Computed values

formula; symmetry; functional; result; experiment
cubic dithallium oxide (Tl2O); Fm-3m, no. 225; DFT-PBE; magnetic moment 0.00 μB/atom; -
TiNbCN; P3m1; PET-OMat-S (machine-learned potential); "elastic constant C44 52.34 GPa; Poisson's ratio (Hill average) 0.310; longitudinal speed of sound in a polycrystal 7.888 km/s; transverse speed of sound in a polycrystal 4.137 km/s; elastic Debye temperature 621.3 K"; TiNbCN (alloy, Fm-3m): Poisson's ratio 0.22 (sound velocity)
tetragonal ScTh5Si4; P4/m, no. 83; DFT-r2SCAN; "highest vibration at Γ, without the longitudinal shift 324 cm⁻¹; lowest optical vibration 66 cm⁻¹; frequency of Sc in step with its own copies 152 cm⁻¹"; -
ThFe3Al2; Cmmm; r²SCAN with spin-orbit coupling, self-consistent; "self-consistent anisotropy constant K in r2SCAN 2.54 MJ/m³; self-consistent anisotropy energy per magnetic atom in r2SCAN 0.525 meV"; -